DFT results

We ran DFT-r2SCAN on CaZr₂F₁₁ (space group Ibam, no. 72) and found that its principal EFG component Vzz at the Ca site is 1.84 ×10²¹ V/m², its Ca-site field-gradient asymmetry parameter is 0.13, its magnitude of the Ca quadrupole coupling constant is 1.81 MHz, its maximum calcium nuclear quadrupole resonance (NQR) frequency is 0.388 MHz, its principal EFG component Vzz at the Zr site is -8.22 ×10²¹ V/m² and its Zr-site field-gradient asymmetry parameter is 0.64.
When Ba₄SrH₁₀ (space group R3̄m, no. 166) is calculated with DFT-r2SCAN, the principal EFG component Vzz at the Sr site is -1.31 ×10²¹ V/m², the Sr-site field-gradient asymmetry parameter is 0.00, the magnitude of the Sr quadrupole coupling constant is 9.65 MHz and the maximum strontium nuclear quadrupole resonance (NQR) frequency is 1.61 MHz.
We ran r2SCAN+rVV10 on 2H-molybdenum disulphide and found that its principal EFG component Vzz at the Mo site is -7.82 ×10²¹ V/m², its Mo-site field-gradient asymmetry parameter is 0.00, its magnitude of the Mo quadrupole coupling constant is 4.16 MHz, its maximum molybdenum nuclear quadrupole resonance (NQR) frequency is 1.25 MHz, its principal EFG component Vzz at the S site is -5.50 ×10²¹ V/m² and its S-site field-gradient asymmetry parameter is 0.00. Experimentally, it has a field gradient asymmetry of 0.01 (for Mo, by magic-angle-spinning NMR, on a powder) and a quadrupole coupling of 3.61 MHz (for Mo, for ⁹⁵Mo, by magic-angle-spinning NMR, on a powder).
When Pd₂Te₃ (space group R3̄m, no. 166) is calculated with r2SCAN+rVV10, the principal EFG component Vzz at the Pd site is 0.84 ×10²¹ V/m², the Pd-site field-gradient asymmetry parameter is 0.00, the magnitude of the Pd quadrupole coupling constant is 13.4 MHz and the maximum palladium nuclear quadrupole resonance (NQR) frequency is 4.02 MHz.
We ran DFT-r2SCAN on skutterudite LaRu₄P₁₂ and found that its principal EFG component Vzz at the La site is 0.00 ×10²¹ V/m², its principal EFG component Vzz at the Ru site is 6.79 ×10²¹ V/m², its Ru-site field-gradient asymmetry parameter is 0.00, its magnitude of the Ru quadrupole coupling constant is 75.5 MHz, its maximum ruthenium nuclear quadrupole resonance (NQR) frequency is 22.7 MHz and its principal EFG component Vzz at the P site is -5.71 ×10²¹ V/m².
When Cs₄OsH₆ (space group Im3̄m, no. 229) is calculated with r2SCAN+rVV10, the principal EFG component Vzz at the Cs site is -32.8 ×10²¹ V/m², the Cs-site field-gradient asymmetry parameter is 0.01, the magnitude of the Cs quadrupole coupling constant is 2.72 MHz, the maximum cesium nuclear quadrupole resonance (NQR) frequency is 0.583 MHz, the principal EFG component Vzz at the H site is 0.98 ×10²¹ V/m² and the H-site field-gradient asymmetry parameter is 0.04.
When ScAgGa (space group P63/mmc) is calculated with DFT-r2SCAN, the principal EFG component Vzz at the Sc site is -1.36 ×10²¹ V/m², the Sc-site field-gradient asymmetry parameter is 0.00, the magnitude of the Sc quadrupole coupling constant is 7.25 MHz, the maximum scandium nuclear quadrupole resonance (NQR) frequency is 1.55 MHz, the principal EFG component Vzz at the Ag site is 10.0 ×10²¹ V/m² and the Ag-site field-gradient asymmetry parameter is 0.00.
When K2Cu2MgCl6 (space group C2/m) is calculated with r2SCAN+rVV10, the principal EFG component Vzz at the K site is -0.60 ×10²¹ V/m², the K-site field-gradient asymmetry parameter is 0.25, the magnitude of the K quadrupole coupling constant is 0.870 MHz, the maximum potassium nuclear quadrupole resonance (NQR) frequency is 0.439 MHz, the principal EFG component Vzz at the Cu site is 12.1 ×10²¹ V/m² and the Cu-site field-gradient asymmetry parameter is 0.01.
When magnesium tetrahydroborate (space group P4₂nm, no. 102) is calculated with DFT-r2SCAN, the principal EFG component Vzz at the Mg site is 0.28 ×10²¹ V/m², the Mg-site field-gradient asymmetry parameter is 0.53, the magnitude of the Mg quadrupole coupling constant is 1.35 MHz, the maximum magnesium nuclear quadrupole resonance (NQR) frequency is 0.385 MHz, the principal EFG component Vzz at the B site is 0.42 ×10²¹ V/m² and the B-site field-gradient asymmetry parameter is 0.75.
When K₂Mg₃GeAs₄ (space group C222, no. 21) is calculated with r2SCAN+rVV10, the principal EFG component Vzz at the K site is 0.78 ×10²¹ V/m², the K-site field-gradient asymmetry parameter is 0.84, the magnitude of the K quadrupole coupling constant is 1.14 MHz, the maximum potassium nuclear quadrupole resonance (NQR) frequency is 0.635 MHz, the principal EFG component Vzz at the Ge site is 0.90 ×10²¹ V/m² and the Ge-site field-gradient asymmetry parameter is 0.03.
We ran r2SCAN+rVV10 on Bi₂InTe₄ (space group R3̄m, no. 166) and found that its principal EFG component Vzz at the Bi site is -1.04 ×10²¹ V/m², its Bi-site field-gradient asymmetry parameter is 0.00, its magnitude of the Bi quadrupole coupling constant is 10.6 MHz, its maximum bismuth nuclear quadrupole resonance (NQR) frequency is 1.77 MHz, its principal EFG component Vzz at the In site is 0.21 ×10²¹ V/m² and its In-site field-gradient asymmetry parameter is 0.00.
When La4PdPt2 (space group C2/m) is calculated with DFT-r2SCAN, the principal EFG component Vzz at the Pd site is -13.7 ×10²¹ V/m², the Pd-site field-gradient asymmetry parameter is 0.57, the magnitude of the Pd quadrupole coupling constant is 219 MHz and the maximum palladium nuclear quadrupole resonance (NQR) frequency is 62.2 MHz.
We ran DFT-r2SCAN on calcium pyrovanadate (space group C2/m, no. 12) and found that its principal EFG component Vzz at the Ca site is 2.43 ×10²¹ V/m², its Ca-site field-gradient asymmetry parameter is 0.69, its magnitude of the Ca quadrupole coupling constant is 2.40 MHz, its maximum calcium nuclear quadrupole resonance (NQR) frequency is 0.488 MHz, its principal EFG component Vzz at the V site is 4.43 ×10²¹ V/m² and its V-site field-gradient asymmetry parameter is 0.32.
When Pd₂GaAl₄ (space group R3̄m, no. 166) is calculated with DFT-r2SCAN, the principal EFG component Vzz at the Pd site is -5.64 ×10²¹ V/m², the Pd-site field-gradient asymmetry parameter is 0.00, the magnitude of the Pd quadrupole coupling constant is 90.0 MHz, the maximum palladium nuclear quadrupole resonance (NQR) frequency is 27.0 MHz, the principal EFG component Vzz at the Ga site is -11.2 ×10²¹ V/m² and the Ga-site field-gradient asymmetry parameter is 0.00.
We ran DFT-r2SCAN on Ba2Mg2GeSi (space group P4mm) and found that its principal EFG component Vzz at the Mg site is -0.10 ×10²¹ V/m², its Mg-site field-gradient asymmetry parameter is 0.78, its magnitude of the Mg quadrupole coupling constant is 0.474 MHz, its maximum magnesium nuclear quadrupole resonance (NQR) frequency is 0.130 MHz, its principal EFG component Vzz at the Ge site is 2.67 ×10²¹ V/m² and its Ge-site field-gradient asymmetry parameter is 0.00.
When BaSr₂In₂O₆ (space group I4/mmm, no. 139) is calculated with DFT-r2SCAN, the principal EFG component Vzz at the Ba site is -16.0 ×10²¹ V/m², the Ba-site field-gradient asymmetry parameter is 0.00, the magnitude of the Ba quadrupole coupling constant is 91.5 MHz, the maximum barium nuclear quadrupole resonance (NQR) frequency is 45.7 MHz, the principal EFG component Vzz at the Sr site is -9.16 ×10²¹ V/m² and the Sr-site field-gradient asymmetry parameter is 0.00.
We ran r2SCAN+rVV10 on Cs₂LaCeSe₄ (space group P3̄m1, no. 164) and found that its principal EFG component Vzz at the Cs site is -12.4 ×10²¹ V/m², its Cs-site field-gradient asymmetry parameter is 0.00, its magnitude of the Cs quadrupole coupling constant is 1.02 MHz, its maximum cesium nuclear quadrupole resonance (NQR) frequency is 0.220 MHz, its principal EFG component Vzz at the La site is 4.10 ×10²¹ V/m² and its La-site field-gradient asymmetry parameter is 0.00.
We ran DFT-r2SCAN on CaLaPtGe2 (space group C2/m) and found that its principal EFG component Vzz at the Ca site is -1.37 ×10²¹ V/m², its Ca-site field-gradient asymmetry parameter is 0.58, its magnitude of the Ca quadrupole coupling constant is 1.35 MHz, its maximum calcium nuclear quadrupole resonance (NQR) frequency is 0.280 MHz, its principal EFG component Vzz at the La site is -7.09 ×10²¹ V/m² and its La-site field-gradient asymmetry parameter is 0.36.
We ran DFT-r2SCAN on Zr₄Ru₇As₆ (space group Im3̄m, no. 229) and found that its principal EFG component Vzz at the Zr site is 17.8 ×10²¹ V/m², its Zr-site field-gradient asymmetry parameter is 0.00, its magnitude of the Zr quadrupole coupling constant is 75.8 MHz, its maximum zirconium nuclear quadrupole resonance (NQR) frequency is 22.7 MHz, its principal EFG component Vzz at the As site is 1.83 ×10²¹ V/m² and its As-site field-gradient asymmetry parameter is 0.00.
When RbNaAgP (space group P2₁/m, no. 11) is calculated with r2SCAN+rVV10, the principal EFG component Vzz at the Rb site is 2.37 ×10²¹ V/m², the Rb-site field-gradient asymmetry parameter is 0.76, the magnitude of the Rb quadrupole coupling constant is 7.66 MHz, the maximum rubidium nuclear quadrupole resonance (NQR) frequency is 4.18 MHz, the principal EFG component Vzz at the Na site is 1.44 ×10²¹ V/m² and the Na-site field-gradient asymmetry parameter is 0.25.
When CsGd₂CuSeS₃ (space group Cmcm, no. 63) is calculated with r2SCAN+rVV10, the principal EFG component Vzz at the Cs site is 5.13 ×10²¹ V/m², the Cs-site field-gradient asymmetry parameter is 0.77, the magnitude of the Cs quadrupole coupling constant is 0.426 MHz, the maximum cesium nuclear quadrupole resonance (NQR) frequency is 0.085 MHz, the principal EFG component Vzz at the Gd site is 3.61 ×10²¹ V/m² and the Gd-site field-gradient asymmetry parameter is 0.62.
We ran r2SCAN+rVV10 on C₂₁H₂₁ClO₃Sn (space group R3, no. 146) and found that its principal EFG component Vzz at the Sn site is 34.7 ×10²¹ V/m², its Sn-site field-gradient asymmetry parameter is 0.00, its principal EFG component Vzz at the O site is 17.3 ×10²¹ V/m², its O-site field-gradient asymmetry parameter is 0.70, its magnitude of the O quadrupole coupling constant is 10.7 MHz and its maximum oxygen nuclear quadrupole resonance (NQR) frequency is 2.97 MHz.
When Fr₂MoOCl₅ (space group I4mm, no. 107) is calculated with r2SCAN+U+rVV10, the principal EFG component Vzz at the O site is -4.94 ×10²¹ V/m², the O-site field-gradient asymmetry parameter is 0.00, the magnitude of the O quadrupole coupling constant is 3.06 MHz and the maximum oxygen nuclear quadrupole resonance (NQR) frequency is 0.918 MHz.
When SrAgRu₂O₈ (space group C2/m, no. 12) is calculated with DFT-r2SCAN, the principal EFG component Vzz at the Ag site is -2.57 ×10²¹ V/m², the Ag-site field-gradient asymmetry parameter is 0.30, the principal EFG component Vzz at the Sr site is -7.65 ×10²¹ V/m², the Sr-site field-gradient asymmetry parameter is 0.21, the magnitude of the Sr quadrupole coupling constant is 56.4 MHz and the maximum strontium nuclear quadrupole resonance (NQR) frequency is 9.37 MHz.
We ran r2SCAN+rVV10 on Fr₄KCl₅ (space group Immm, no. 71) and found that its principal EFG component Vzz at the K site is -1.43 ×10²¹ V/m², its K-site field-gradient asymmetry parameter is 0.84, its magnitude of the K quadrupole coupling constant is 2.08 MHz and its maximum potassium nuclear quadrupole resonance (NQR) frequency is 1.15 MHz.
We ran DFT-r2SCAN on KTl₂YF₆ (space group P2₁/c, no. 14) and found that its principal EFG component Vzz at the K site is -1.38 ×10²¹ V/m², its K-site field-gradient asymmetry parameter is 0.07, its magnitude of the K quadrupole coupling constant is 2.01 MHz, its maximum potassium nuclear quadrupole resonance (NQR) frequency is 1.01 MHz, its principal EFG component Vzz at the Tl site is -3.82 ×10²¹ V/m² and its Tl-site field-gradient asymmetry parameter is 0.71.
When Ti₆ZnC₄ (space group Cmcm, no. 63) is calculated with DFT-r2SCAN, the principal EFG component Vzz at the Zn site is 1.74 ×10²¹ V/m², the Zn-site field-gradient asymmetry parameter is 0.98, the magnitude of the Zn quadrupole coupling constant is 5.14 MHz and the maximum zinc nuclear quadrupole resonance (NQR) frequency is 1.37 MHz.
When ZrTi3Sb4 (space group R3) is calculated with DFT-r2SCAN, the principal EFG component Vzz at the Zr site is 2.39 ×10²¹ V/m², the Zr-site field-gradient asymmetry parameter is 0.00, the magnitude of the Zr quadrupole coupling constant is 10.2 MHz, the maximum zirconium nuclear quadrupole resonance (NQR) frequency is 3.05 MHz, the principal EFG component Vzz at the Ti site is 1.50 ×10²¹ V/m² and the Ti-site field-gradient asymmetry parameter is 0.38.
We ran DFT-r2SCAN on Ta₄CoAs (space group P4/mcc, no. 124) and found that its principal EFG component Vzz at the Ta site is 16.5 ×10²¹ V/m², its Ta-site field-gradient asymmetry parameter is 0.65, its magnitude of the Ta quadrupole coupling constant is 1267 MHz, its maximum tantalum nuclear quadrupole resonance (NQR) frequency is 260 MHz, its principal EFG component Vzz at the Co site is 5.74 ×10²¹ V/m² and its Co-site field-gradient asymmetry parameter is 0.00.
When SnSbTe₃ (space group P2₁/m, no. 11) is calculated with r2SCAN+rVV10, the principal EFG component Vzz at the Sn site is -0.35 ×10²¹ V/m², the Sn-site field-gradient asymmetry parameter is 0.82, the principal EFG component Vzz at the Sb site is -1.64 ×10²¹ V/m², the Sb-site field-gradient asymmetry parameter is 0.03, the magnitude of the Sb quadrupole coupling constant is 21.5 MHz and the maximum antimony nuclear quadrupole resonance (NQR) frequency is 6.45 MHz.
When Ca₂Zn₇Al (space group P4̄m2, no. 115) is calculated with DFT-r2SCAN, the principal EFG component Vzz at the Ca site is 1.01 ×10²¹ V/m², the Ca-site field-gradient asymmetry parameter is 0.01, the magnitude of the Ca quadrupole coupling constant is 0.993 MHz, the maximum calcium nuclear quadrupole resonance (NQR) frequency is 0.213 MHz, the principal EFG component Vzz at the Al site is -0.98 ×10²¹ V/m² and the Al-site field-gradient asymmetry parameter is 0.00.
We ran DFT-r2SCAN on BaMnSi₂S₆ (space group C2/c, no. 15) and found that its principal EFG component Vzz at the Ba site is 9.25 ×10²¹ V/m², its Ba-site field-gradient asymmetry parameter is 0.29, its magnitude of the Ba quadrupole coupling constant is 52.8 MHz, its maximum barium nuclear quadrupole resonance (NQR) frequency is 26.8 MHz, its principal EFG component Vzz at the Mn site is -2.55 ×10²¹ V/m² and its Mn-site field-gradient asymmetry parameter is 0.12.